Simulation summary

With r2SCAN, we obtain for Cs2HgF4 in I4/mmm, No. 139 an average volume per atom of 22.4 Å³/atom.
With LDA, we obtain for KScO2 in R-3m, No. 166 an average volume per atom of 12.9 Å³/atom.
Calculations on LiPdCu4 in Cmmm, No. 65 with r2SCAN yield an average volume per atom of 12.1 Å³/atom.
Calculations on MgBe2N2 in P-3m1 with PBEsol yield an average volume per atom of 7.6 Å³/atom. Experiment gives it a volume of 7.70 Å³/atom (diffraction).
Calculations on Cr3O4 in Immm, No. 71 with r2SCAN+U yield an average volume per atom of 10.4 Å³/atom.
With r2SCAN, we obtain for (NS2F4)(AsF6) in P2_1, No. 4 an average volume per atom of 16.0 Å³/atom. When (NS2F4)(AsF6) (Pbca) is measured, the volume is 15.87 Å³/atom (diffraction).
Calculations on Y2H2O in P-3m1, No. 164 with r2SCAN yield an average volume per atom of 12.3 Å³/atom.
Calculations on CsCuI2 in I-42d with r2SCAN yield an average volume per atom of 39.5 Å³/atom.
Calculations on Sr3P2N3 in Cmce, No. 64 with r2SCAN yield an average volume per atom of 18.7 Å³/atom.
With r2SCAN, we obtain for Be5Ga2Te8 in I-4m2 an average volume per atom of 25.5 Å³/atom.
With r2SCAN, we obtain for Li2CaTa2O7 in I4/mmm, No. 139 an average volume per atom of 11.7 Å³/atom.
With r2SCAN+rVV10, we obtain for SrAg2Br4 in I422 an average volume per atom of 28.0 Å³/atom.